Computed values

Ba7Cu3Nb4O21 in R3 | r2SCAN | mean atomic volume 13.4 Å3/atom
ZnHfO3 in Pnma | MACE-MPA-0 (machine-learned potential) | mean atomic volume 11.6 Å3/atom
Sr2LaCoO5 in C2 | r2SCAN+U | mean atomic volume 14.4 Å3/atom
Y6PtAg5 in Cmmm | r2SCAN | mean atomic volume 23.3 Å3/atom
Cr6RuSi in Pm-3 | r2SCAN | mean atomic volume 12.6 Å3/atom
SrPdAg4 in P-6m2, -3% biaxial strain parallel to (10-10) | SG4 | mean atomic volume 19.6 Å3/atom
Pt2Ag5Au5 in Pmmm, -2% uniaxial strain along [010] | MACE-MPA-0 (machine-learned potential) | mean atomic volume 17.4 Å3/atom
InAl5As3Bi3 in P3m1 | rev-vdW-DF2 | mean atomic volume 28.9 Å3/atom
HfZn2Si in P4/mmm | r2SCAN | mean atomic volume 15.4 Å3/atom
Fe0.5Ti1.5O3 in R-3c, random alloy | r2SCAN+U | mean atomic volume 10.7 Å3/atom
SrZnS2 in Pnma | r2SCAN | mean atomic volume 22.7 Å3/atom
C12H8CuI2N2O4 in P21/c | r2SCAN+rVV10 | mean atomic volume 13.1 Å3/atom [lab value: volume = 13.71 Å³/atom (293 K, diffraction)]
BaWPO6 in P312 | PBEsol | mean atomic volume 13.6 Å3/atom
Er2CoAl3 in P63/mmc | r2SCAN | mean atomic volume 18.3 Å3/atom
AcMo2O7F in P2/c | r2SCAN | mean atomic volume 17.6 Å3/atom
Sr2NiGa5Si in Cmcm | r2SCAN | mean atomic volume 20.1 Å3/atom